r2SCAN with spin–orbit coupling run on K4BaP2S8 [Ibam] finished: VB spin splitting = 0.00 meV, valence-band spin-splitting strength α_v = 0.00 eV Å, spin-splitting energy ΔE (CB) = 0.00 meV, conduction-band spin-splitting coefficient α = 0.00 eV Å
r2SCAN run on TaW3 [Immm], (011) facet, W termination above W and Ta and, on the other side, W termination above Ta finished: averaged surface energy E_surf = 3.97 J/m^2, average isotropic surface stress (positive = tensile) = 2.8 N/m
r2SCAN run on Ca3HfZr2N6 [C2/m], (512) facet, CaZrN2 (out of Ca3HfZr2N6) termination above Ca2HfZrN4 (out of Ca3HfZr2N6) and Ca3HfZr2N6 finished: isotropic surface stress f (tensile positive) = 0.7 N/m
r2SCAN run on Sc4Ni3Ga [R-3m] finished: density = 5.40 g cm⁻³, decomposition energy ΔE_d (compound minus competing phases) = 23 meV atom⁻¹, cohesive energy = 4.62 eV/atom, DOS(E_F) = 0.53 per eV per atom
r2SCAN+rVV10 run on BiGeTe3 [P-31m], T/K = 300 finished: median heat-carrier speed in the least thermally conductive direction = 0.77 km/s, κ-weighted median phonon lifetime for transport along the least conductive direction = 53 ps
r2SCAN+rVV10 run on Ag3InTiS4 [P-43m] finished: formation energy per atom = -0.58 eV/atom
PET-OMat-S+D3(BJ) (machine-learned potential) run on ordered AlSe0.5S0.5 [Cm] (remark: without LO-TO splitting) finished: highest Γ-point phonon frequency = 473 cm-1
r2SCAN+rVV10 run on Pnnm NiSb2(010) on Pm-3m TbHg(110) finished: work of separation W_sep = 1.93 J/m^2, shortest distance across the interface = 2.98 Å, contact potential difference (CPD) = 1.19 eV
r2SCAN run on half-Heusler LiGaSi finished: C11 = 126 GPa, C12 = 37.0 GPa, C44 = 64.4 GPa
r2SCAN with HSE06 band edges run on Zn2SnO4 [P4_122], vacancy on the zinc sublattice, site at 0 0.22 0, multiplicity 4, Wyckoff letter a finished: double donor level (2+/1+) above E_v = 0.68 eV, double donor level (2+/1+) below E_c = 2.58 eV, double acceptor level (1-/2-) above E_v = 1.49 eV, double acceptor level (1-/2-) below E_c = 1.77 eV
LDA run on Rb2CuAuI2Br4 [Fmmm] finished: reciprocal of the direction-averaged inverse hole effective mass = 0.377 m_0
r2SCAN run on La6Rh2IrPt [R3] finished: 450 nm reflectance = 46 %, 550 nm reflectance = 44 %, 633 nm reflectance = 46 %, 650 nm reflectance = 47 %
r2SCAN with HSE06 band edges run on TaVO5 [P2_1/c], vacancy on the vanadium sublattice, atomic position 4e: 0.15, 0.74, 0.56 finished: acceptor level (0/1-) above E_v = 2.15 eV, acceptor level (0/1-) below E_c = 1.46 eV, transition level (1-/5-) above E_v = 2.58 eV, transition level (1-/5-) below E_c = 1.02 eV
PBEsol run on Mg2LaCo9 [R-3m], iron substitutional on cobalt (6-fold site), x_Fe = 11.1% finished: cell parameter a = 4.862 Å, c-axis lattice parameter = 23.45 Å, doped-site bond distance d_avg, averaged over the 6 nearest neighbours = 2.380 Å, ΔV/V (per-atom volumes) = 0.534 %
HSE06 run on VSi2 [I4/mmm] finished: bulk modulus B_0 = 195 GPa; vs measured: VSi2 (P6222): bulk modulus 167.2 GPa (single crystal, Hill average of measured single-crystal elastic constants)
HSE06 run on Y3GaSe2 [Immm] finished: softest optical mode frequency at q = 0 (negative if unstable) = 90.97 cm-1
r2SCAN+rVV10 run on In2HfF6 [C2/m] finished: B = 17.0 GPa
r2SCAN run on Ca4AcIr [I4/m] finished: width of the energy window where the principal components of Re ε differ in sign = 0.00 eV, chroma C* = 12, lightness in CIE L*a*b* colour space = 81, redness (a*) = 2, b* component in CIE L*a*b* color space = 12, lowest principal plasma energy = 2.74 eV
HSE06 run on ordered GaSb0.25As0.75 [Cm], uniaxially strained by +1.5% along [001] finished: computed VBM–CBM gap = 0.40 eV; vs measured: GaSb0.25As0.75 (alloy, F-43m): band gap 1.08 eV (film, 300 K, photoemission)
r2SCAN run on Au2AgSb [Pmc2_1] finished: avg. Bader charge (Au) = -0.34 e, avg. Bader charge (Ag) = 0.19 e, avg. Bader charge (Sb) = 0.48 e
r2SCAN+U+rVV10 run on FeOCl [Pmmn], T/K = 600 finished: median velocity of phonons carrying heat along the best-conducting direction = 3.0 km/s, median lifetime of phonons carrying heat along the best-conducting direction = 6.0 ps
HSE06 run on Cs3RbMn2Br9 [P-3m1] finished: maximum absolute local magnetic moment on Mn (atomic-sphere integration) = 4.32 μ_B
r2SCAN run on GeSiC [Imm2] finished: formation energy per atom = 0.39 eV/atom
r2SCAN+rVV10 run on rock-salt LiI(110)/tetragonal AgGaSe2(101) junction finished: work of separation W_sep = 0.30 J/m^2, shortest distance across the interface = 2.54 Å, dipole potential step across the interface = -0.61 eV
PET-OMat-S (machine-learned potential) run on Nb6TaZn [I4/mmm] (remark: without LO-TO splitting) finished: highest Γ-point phonon frequency = 210 cm-1
HSE06 run on Ta2ZrN3 [Ima2], constrained to the Ta2NbN3 lattice finished: average DOS within approximately ±0.4 eV of the Fermi level = 0.181 states/eV per atom
r2SCAN+rVV10 run on tin indium aluminum oxide glass (Sn0.68In0.21Al0.11O1.84) (remark: a learned potential made the glass) finished: density = 6.42 g cm⁻³
HSE06 run on Zn0.125Cd0.875GeAs2 [I-42d], disordered solid solution finished: computed bowing parameter b of the energy gap = 0.23 eV
PBEsol run on Ta2Nb2Ni5 [Immm] finished: atomic volume = 13.5 Å^3/atom
r2SCAN run on Ba8Pt2AuIn [P2/m] finished: plasma frequency = 1.66 eV, rms electron group velocity at E_F = 2.51 ×10⁵ m/s, ρ_0λ product = 49.4 ×10⁻¹⁶ Ω m², minimum plasma frequency = 1.40 eV, highest plasma frequency ω_p in any direction = 1.84 eV, ρ × λ (best axis) = 41.9 ×10⁻¹⁶ Ω m²
HSE06 run on Ga2V3O8 [C2/c] finished: phonon mean free path at which the normalized cumulative κ_L reaches 0.5 (BTE with HSE06, T = 300 K) = 140.3 nm, proportion of heat-carrying phonon scattering due to 4-phonon interactions at 300 K (Peierls-Boltzmann equation, HSE06 hybrid functional) = 2.7 %, increase in lattice thermal conductivity on isotopic purification at 300 K (HSE06) = 0.47 %
r2SCAN run on YZrCo2 [P4/mmm] finished: bulk modulus B_0 = 100 GPa